{"formula": "K2ZnTe2 (potassium zinc telluride)", "sg": "Ibam, #72", "xc": "r²SCAN+rVV10", "bulk modulus [GPa]": 21}
{"formula": "In3VF6 (indium vanadium fluoride)", "sg": "Pnnm, #58", "xc": "r²SCAN+U", "effective density of states at the valence band edge at 300 K [per cm³]": 3e+19, "energy separation to the next valence band of the same spin [eV]": 0.00, "separation of the valence-band edges of the two spin channels [eV]": 0.02}
{"formula": "Ca2(PO4)Cl", "sg": "Pbcm, #57", "case": "600 K", "xc": "r²SCAN", "frequency ω at which the normalized cumulative κL reaches 50% [cm^-1]": 81, "frequency ω at which the normalized cumulative κL reaches 90% [cm^-1]": 275}
{"formula": "InS", "sg": "Pnnm", "case": "+1% biaxial strain in the (100) plane", "xc": "PBEsol", "calculated smallest direct gap [eV]": 1.389, "lab value": "unstrained InS (orthorhombic, Pnnm): smallest direct gap 2.58 eV (single crystal, 10 K, optical absorption)"}
{"formula": "MnFeCoPd", "sg": "P4mm", "case": "(110) surface, 7.7 Å film", "xc": "r²SCAN", "surface energy γ [J/m²]": 1.83}
{"formula": "Cs2BaCu3F12 (cesium barium copper fluoride)", "sg": "C2/m, #12", "xc": "r²SCAN", "average Bader volume of Cs [Å^3]": 35.1, "average Bader volume of Ba [Å^3]": 23.3, "average Bader volume of Cu [Å^3]": 7.4, "average Bader volume of F [Å^3]": 14.4}
{"formula": "LiSr4BiTe3 (lithium strontium bismuth telluride)", "sg": "Pmmn, #59", "case": "(001) surface plane", "xc": "r²SCAN+rVV10", "surface ionization potential (IP) [eV]": 4.34}
{"formula": "BeAl2SiP4", "sg": "I-42m, #121", "xc": "PBEsol", "remark": "doubtful", "static dielectric constant ε0": 10.8}